Calculated properties

Co5 Cu6 Pt1 [P-62m, no. 189] | PBEsol+DMFT | electronic specific-heat coefficient γ: 214.2 mJ/(mol K²)
NiSbAsO6 [P-31c] | r2SCAN+U | heat capacity Cv at 50 K: 16.2 J/(mol K) | heat capacity Cv at 100 K: 52.2 J/(mol K) | heat capacity Cv at 200 K: 116.1 J/(mol K) | heat capacity Cv at 298 K: 157.5 J/(mol K) | heat capacity Cv at 600 K: 203.4 J/(mol K) | heat capacity Cv at 1000 K: 216.0 J/(mol K)
Ba2 Ca4 Ni1 [I4/mmm, no. 139] | r2SCAN | ΔE_hull: 92 meV/atom | cohesive energy: 2.38 eV atom⁻¹ | N(EF): 0.53 per eV per atom | γ_band: 8.68 mJ/(mol K²) | mass density: 2.45 g/cm^3
Al2 Rh3 Sc1 [P-3m1, no. 164] | r2SCAN | ΔE_hull: 6 meV/atom | cohesive energy: 5.75 eV atom⁻¹ | N(EF): 0.17 per eV per atom | γ_band: 2.34 mJ/(mol K²) | mass density: 7.92 g/cm^3
Ru2 Sb2 Sr1 [I4/mmm, no. 139] | r2SCAN | ΔE_hull: 48 meV/atom | cohesive energy: 4.40 eV atom⁻¹ | N(EF): 0.31 per eV per atom | γ_band: 3.60 mJ/(mol K²) | mass density: 7.81 g/cm^3 | formation energy with SOC: -0.501 eV atom⁻¹
Sc3 Se4 [Cmmm, no. 65] | a learned potential, harmonic, at constant volume, without any electrons' part, on a structure that the potential relaxed and DFT didn't | harmonic vibrational heat capacity at T = 298 K using a machine-learning force field (MLFF): 163.8 J/(mol K)
gallium(III) oxide (Ga2O3) [Immm, no. 71] | r2SCAN, harmonic | upper bound over lower bound of the lowest forbidden phonon frequency range (DFT-r2SCAN, 1 if there is none): 1 | r2SCAN ZPE: 70.0 meV/atom | vibrational entropy S_vib at 298 K (r2SCAN): 84.0 J/(mol K) [measured: Ga2O3 (C2/m): standard entropy = 85 J/(mol K) (298.15 K, evaluated compilation)]
epsilon-NbN [P63/mmc], at 6 GPa | PBEsol+DMFT | electronic specific-heat coefficient γ: 3.358 mJ/(mol K²) [measured: NbN (phase not stated) at ambient pressure: Sommerfeld coefficient = 2.6 mJ/(mol K²) (low-temperature specific heat)]
buetschliite-type K2Mn(SeO3)2 | r2SCAN+U | heat capacity Cv at 50 K: 63 J/(mol K) | heat capacity Cv at 100 K: 130 J/(mol K) | heat capacity Cv at 200 K: 191 J/(mol K) | heat capacity Cv at 298 K: 222 J/(mol K) | heat capacity Cv at 600 K: 256 J/(mol K) | heat capacity Cv at 1000 K: 267 J/(mol K)
Ni1 Po2 [P-3m1, no. 164] | r2SCAN+rVV10 | ΔE_hull: 0.0 meV/atom | cohesive energy: 3.36 eV atom⁻¹ | N(EF): 0.56 per eV per atom | γ_band: 3.99 mJ/(mol K²) | mass density: 10.45 g/cm^3 | formation energy with SOC: -0.048 eV atom⁻¹
Lu1 N1 Ni1 Si1 [P4/nmm, no. 129] | PBEsol+DMFT | electronic specific-heat coefficient γ: 4.160 mJ/(mol K²)
Al6 Ir1 Si2 [P-62m, no. 189] | r2SCAN | ΔE_hull: 70 meV/atom | cohesive energy: 4.49 eV atom⁻¹ | N(EF): 0.17 per eV per atom | γ_band: 3.60 mJ/(mol K²) | mass density: 4.75 g/cm^3 | formation energy with SOC: -0.261 eV atom⁻¹
Fe1 Ga2 La1 [Cmmm, no. 65] | r2SCAN | ΔE_hull: 163 meV/atom | cohesive energy: 4.02 eV atom⁻¹ | N(EF): 0.36 per eV per atom | γ_band: 3.36 mJ/(mol K²) | mass density: 6.61 g/cm^3
Cr1 Te8 Ti3 [R-3m, no. 166] | r2SCAN+rVV10 | ΔE_hull: 13 meV/atom | cohesive energy: 3.92 eV atom⁻¹ | N(EF): 0.29 per eV per atom | γ_band: 8.2 mJ/(mol K²) | mass density: 6.03 g/cm^3 | formation energy with SOC: -0.704 eV atom⁻¹
InNbS2 [P63/mmc] | r2SCAN | ΔE_hull: 43 meV/atom | cohesive energy: 4.69 eV atom⁻¹ | N(EF): 0.38 per eV per atom | γ_band: 3.60 mJ/(mol K²) | mass density: 5.54 g/cm^3
Ba1 In9 Pd2 [P6/mmm, no. 191] | r2SCAN | ΔE_hull: 77 meV/atom | cohesive energy: 3.04 eV atom⁻¹ | N(EF): 0.39 per eV per atom | γ_band: 11.2 mJ/(mol K²) | mass density: 7.47 g/cm^3